Computed values

When ordered LaMg0.5Zn1.5Au2 [P-4m2, no. 115] is calculated with r2SCAN meta-GGA, the average volume per atom is 21.2 Å³ per atom.
When Ag5Cu4 [P-3m1, no. 164] is calculated with EAM (force field), the average volume per atom is 14.9 Å³ per atom.
When AlN (P63mc) is measured, the volume is 10.43 Å³/atom (diffraction). When wurtzite AlN is calculated with optB86b-vdW, the average volume per atom is 10.6 Å³ per atom.
When RbIrS2 [R-3m, no. 166] is calculated with TPSS, the average volume per atom is 25.4 Å³ per atom.
We ran r2SCAN meta-GGA on Mg2Hf4CN [P-3m1] and found that its average volume per atom is 17.7 Å³ per atom.
We ran r2SCAN meta-GGA on Eu7H12Br2 [P-6, no. 174] and found that its average volume per atom is 15.3 Å³ per atom.
We ran r2SCAN meta-GGA on YPt8Sb2 [C2/m] and found that its average volume per atom is 18.3 Å³ per atom.
We ran r2SCAN meta-GGA on SrRh6SiBi3 [P-6m2] and found that its average volume per atom is 18.5 Å³ per atom.